NH₄Te₂ (I4̄2m); r2SCAN+rVV10; formation energy relative to the convex hull: 27 meV atom⁻¹; E_coh: 2.95 eV atom⁻¹; total DOS at the Fermi energy: 0.12 per eV per atom; Sommerfeld constant without mass enhancement: 2.03 mJ/(mol K²); calculated density: 3.91 g cm⁻³; formation energy with SOC: -0.216 eV atom⁻¹
Hf₃Nb₂In₃ (Immm); DFT (r2SCAN); formation energy relative to the convex hull: 43 meV atom⁻¹; E_coh: 5.05 eV atom⁻¹; total DOS at the Fermi energy: 0.70 per eV per atom; Sommerfeld constant without mass enhancement: 13.20 mJ/(mol K²); calculated density: 10.75 g cm⁻³; formation energy with SOC: -0.159 eV atom⁻¹
Zr₃Pd₄Cu₂ (C2/m); DFT (r2SCAN); formation energy relative to the convex hull: 31 meV atom⁻¹; E_coh: 5.17 eV atom⁻¹; total DOS at the Fermi energy: 0.40 per eV per atom; Sommerfeld constant without mass enhancement: 8.55 mJ/(mol K²); calculated density: 9.20 g cm⁻³
Ca₁₀Pt₇Si₃ (P6₃/mcm); DFT (r2SCAN); formation energy relative to the convex hull: 0.0 meV atom⁻¹; E_coh: 4.73 eV atom⁻¹; total DOS at the Fermi energy: 0.19 per eV per atom; Sommerfeld constant without mass enhancement: 9.0 mJ/(mol K²); calculated density: 6.69 g cm⁻³; formation energy with SOC: -0.969 eV atom⁻¹
CaPd₂Zn₅ (Immm); DFT (r2SCAN); formation energy relative to the convex hull: 100 meV atom⁻¹; E_coh: 2.59 eV atom⁻¹; total DOS at the Fermi energy: 0.36 per eV per atom; Sommerfeld constant without mass enhancement: 6.72 mJ/(mol K²); calculated density: 6.89 g cm⁻³
Zr3Si (Pnma); DFT (r2SCAN); formation energy relative to the convex hull: 69 meV atom⁻¹; E_coh: 5.99 eV atom⁻¹; total DOS at the Fermi energy: 0.83 per eV per atom; Sommerfeld constant without mass enhancement: 7.84 mJ/(mol K²); calculated density: 5.99 g cm⁻³
Hf₆RhSe₂ (P6̄2m); DFT (r2SCAN); formation energy relative to the convex hull: 116 meV atom⁻¹; E_coh: 6.13 eV atom⁻¹; total DOS at the Fermi energy: 0.49 per eV per atom; Sommerfeld constant without mass enhancement: 10.44 mJ/(mol K²); calculated density: 12.77 g cm⁻³; formation energy with SOC: -0.718 eV atom⁻¹
Sc4Zn2In5 (P2/m); DFT (r2SCAN); formation energy relative to the convex hull: 37 meV atom⁻¹; E_coh: 3.28 eV atom⁻¹; total DOS at the Fermi energy: 0.62 per eV per atom; Sommerfeld constant without mass enhancement: 15.9 mJ/(mol K²); calculated density: 6.26 g cm⁻³
Ni₂P₅O₁₆ (P2/c); r2SCAN+U; formation energy relative to the convex hull: 112 meV atom⁻¹; total DOS at the Fermi energy: 0.15 per eV per atom; Sommerfeld constant without mass enhancement: 8.3 mJ/(mol K²); calculated density: 2.98 g cm⁻³
L21 Fe₂NbAl; DFT (r2SCAN); lattice vibrational entropy at 50 K: 2.0 J/(mol K); lattice vibrational entropy at 100 K: 15.6 J/(mol K); lattice vibrational entropy at 200 K: 54.8 J/(mol K); lattice vibrational entropy at 298 K: 87.2 J/(mol K); lattice vibrational entropy at 600 K: 152.0 J/(mol K); lattice vibrational entropy at 1000 K: 201.6 J/(mol K)
Ti₂NiRu (P4/mmm); DFT (r2SCAN); formation energy relative to the convex hull: 40 meV atom⁻¹; E_coh: 5.66 eV atom⁻¹; total DOS at the Fermi energy: 0.50 per eV per atom; Sommerfeld constant without mass enhancement: 4.76 mJ/(mol K²); calculated density: 7.61 g cm⁻³
CrB₂ (P6₃/mmc); DFT (r2SCAN); Cv (T = 50 K): 0.9 J/(mol K); Cv (T = 100 K): 8.4 J/(mol K); Cv (T = 200 K): 28.8 J/(mol K); Cv (T = 298 K): 44.1 J/(mol K); Cv (T = 600 K): 63.9 J/(mol K); Cv (T = 1000 K): 70.5 J/(mol K) [experiment: CrB2 (hexagonal, P6/mmm): heat capacity = 50.7 J/(mol K)]
LaNiCuSi2 (P4/nmm), (100) surface, 4.1 Å film; PBEsol+DMFT; Sommerfeld coefficient γ: 5.585 mJ/(mol K²)
Zr₄N (Cmce); DFT (r2SCAN); Cv (T = 50 K): 26.0 J/(mol K); Cv (T = 100 K): 66.5 J/(mol K); Cv (T = 200 K): 98.5 J/(mol K); Cv (T = 298 K): 110.5 J/(mol K); Cv (T = 600 K): 120.5 J/(mol K); Cv (T = 1000 K): 123.0 J/(mol K)
LaGe (Cmcm); r2SCAN with the coupling to phonons; electronic specific heat coefficient γ calculated with r2SCAN: 4.33 mJ/(mol K²) [experiment: LaGe (Pnma): Sommerfeld coefficient = 5 mJ/(mol K²) (from the heat capacity, on a single crystal)]
ScZnIn₂ (Cmcm); DFT (r2SCAN); formation energy relative to the convex hull: 65 meV atom⁻¹; E_coh: 2.90 eV atom⁻¹; total DOS at the Fermi energy: 0.31 per eV per atom; Sommerfeld constant without mass enhancement: 2.92 mJ/(mol K²); calculated density: 6.90 g cm⁻³
half-Heusler LaPtBi; r2SCAN+rVV10; formation energy relative to the convex hull: 0.0 meV atom⁻¹; E_coh: 5.45 eV atom⁻¹; total DOS at the Fermi energy: 0.005 per eV per atom; Sommerfeld constant without mass enhancement: 0.033 mJ/(mol K²); calculated density: 10.96 g cm⁻³; formation energy with SOC: -1.095 eV atom⁻¹
CaLa3Co (Pm-3m); DFT (r2SCAN); formation energy relative to the convex hull: 73 meV atom⁻¹; E_coh: 3.69 eV atom⁻¹; total DOS at the Fermi energy: 1.22 per eV per atom; Sommerfeld constant without mass enhancement: 14.40 mJ/(mol K²); calculated density: 4.91 g cm⁻³
Pd₉SnBi₂ (P4/mmm); DFT (r2SCAN); formation energy relative to the convex hull: 17 meV atom⁻¹; E_coh: 4.04 eV atom⁻¹; total DOS at the Fermi energy: 0.56 per eV per atom; Sommerfeld constant without mass enhancement: 15.8 mJ/(mol K²); calculated density: 12.28 g cm⁻³; formation energy with SOC: -0.273 eV atom⁻¹
TiW₂CrN₂ (P4mm); PBEsol+DMFT; Sommerfeld coefficient γ: 4.980 mJ/(mol K²)
amorphous In70Sn25Ge5 oxide; r2SCAN+rVV10 (remark: a learned potential made the glass); S_vib(300 K): 2.60 k_B per atom; zero-point energy per atom: 63.5 meV atom⁻¹
Cs₃(HSeO₄)(SeO₄) (P2₁/m); DFT (r2SCAN); lattice vibrational entropy at 50 K: 81 J/(mol K); lattice vibrational entropy at 100 K: 179 J/(mol K); lattice vibrational entropy at 200 K: 312 J/(mol K); lattice vibrational entropy at 298 K: 409 J/(mol K); lattice vibrational entropy at 600 K: 608 J/(mol K); lattice vibrational entropy at 1000 K: 771 J/(mol K)
ordered Sr₂In₀.₅Ga₀.₅ (P1̄); DFT (r2SCAN); formation energy relative to the convex hull: 47 meV atom⁻¹; E_coh: 2.42 eV atom⁻¹; total DOS at the Fermi energy: 0.44 per eV per atom; Sommerfeld constant without mass enhancement: 3.09 mJ/(mol K²); calculated density: 3.68 g cm⁻³
InPO₄ (Pnma); DFT (r2SCAN); lattice vibrational entropy at 50 K: 7.2 J/(mol K); lattice vibrational entropy at 100 K: 27.0 J/(mol K); lattice vibrational entropy at 200 K: 67.8 J/(mol K); lattice vibrational entropy at 298 K: 103.2 J/(mol K); lattice vibrational entropy at 600 K: 184.2 J/(mol K); lattice vibrational entropy at 1000 K: 253.8 J/(mol K)
HfCo₂BGe (I4mm); PBEsol+DMFT; Sommerfeld coefficient γ: 8.655 mJ/(mol K²)
WC-type RuB, +1.2% biaxial strain in the (11-20) plane; PBEsol+DMFT; Sommerfeld coefficient γ: 1.396 mJ/(mol K²)
ordered Mg₁.₅Cd₁.₅Rh (P6̄2m); DFT (r2SCAN); formation energy relative to the convex hull: 22 meV atom⁻¹; E_coh: 2.70 eV atom⁻¹; total DOS at the Fermi energy: 0.39 per eV per atom; Sommerfeld constant without mass enhancement: 3.64 mJ/(mol K²); calculated density: 7.05 g cm⁻³
Bi₃Te (Pmm2); r2SCAN+rVV10; formation energy relative to the convex hull: 93 meV atom⁻¹; E_coh: 2.56 eV atom⁻¹; total DOS at the Fermi energy: 0.73 per eV per atom; Sommerfeld constant without mass enhancement: 6.84 mJ/(mol K²); calculated density: 9.29 g cm⁻³; formation energy with SOC: -0.036 eV atom⁻¹
a-Ti₀.₅₈Hf₀.₃₇Ge₀.₀₅O₂; r2SCAN+rVV10 (remark: a learned potential made the glass); S_vib(300 K): 2.20 k_B per atom; zero-point energy per atom: 72.8 meV atom⁻¹
Mn4CoRu3 (P4/mmm); DFT (r2SCAN); formation energy relative to the convex hull: 26 meV atom⁻¹; E_coh: 4.69 eV atom⁻¹; total DOS at the Fermi energy: 0.63 per eV per atom; Sommerfeld constant without mass enhancement: 11.84 mJ/(mol K²); calculated density: 9.30 g cm⁻³
Ca₂AuAs (Amm2); r2SCAN+rVV10; formation energy relative to the convex hull: 65 meV atom⁻¹; E_coh: 3.90 eV atom⁻¹; total DOS at the Fermi energy: 0.19 per eV per atom; Sommerfeld constant without mass enhancement: 1.76 mJ/(mol K²); calculated density: 6.00 g cm⁻³; formation energy with SOC: -1.076 eV atom⁻¹
ordered InP₀.₄As₀.₆ (I4̄m2); DFT (PBEsol); lowest q = 0 optical phonon frequency ν_opt (minus sign if imaginary): 36.90 1/cm; direction-averaged CLTE at 300 K: 3.995 ×10⁻⁶ K⁻¹; heat-capacity-weighted average of the mode Grüneisen parameters at 300 K: 0.499; heat capacity at constant pressure (300 K): 46.78 J/(mol K); absolute entropy at 298.15 K: 74.36 J/(mol K)